ThPt4Ge12 (filled skutterudite, Im-3, Z = 2) by measurement -> unit cell volume 634 Å³
SrPtSn (Pnma, 12 atoms per cell, powder X-ray diffraction) by measurement -> unit cell volume 288 Å³
Na3K6GaSb4 (hexagonal, P63/mmc, 28 atoms per cell) by measurement -> unit cell volume 958 Å³
PdCu3 (L1_2, Pm-3m, 4 atoms per cell) by measurement -> unit cell volume 52 Å³
MnO2 (α, I4/m, 24 atoms per cell) by measurement -> unit cell volume 274 Å³
Cs4PbI6 (R-3c, hexagonal axes, Z = 6) by measurement -> unit cell volume 3350 Å³
AgAsF7 (Pnma, Z = 4, diffraction) by measurement -> unit cell volume 517 Å³
Sr2RuO4 (K2NiF4 type, I4/mmm, Z = 2) by measurement -> unit cell volume 190 Å³
Ti (β (bcc), Im-3m, 2 atoms per cell, high-temperature phase) by measurement -> unit cell volume 36 Å³
CsAu (CsCl type, Pm-3m, Z = 1) by measurement -> unit cell volume 77 Å³
FeAl2O4 (hercynite (spinel), Fd-3m, Z = 8) by measurement -> unit cell volume 538 Å³
CaRh2 (MgCu2 type, Fd-3m, 24 atoms per cell) by measurement -> unit cell volume 424 Å³
SmNiO3 (Pnma, 20 atoms per cell, diffraction) by measurement -> unit cell volume 219 Å³
Li6UO6 (R-3m, hexagonal axes, Z = 3, diffraction) by measurement -> unit cell volume 443 Å³
Pd2In3 (D5_13, P-3m1, Z = 1) by measurement -> unit cell volume 97 Å³
Na2Pt4Se6 (P63mc, 24 atoms per cell) by measurement -> unit cell volume 543 Å³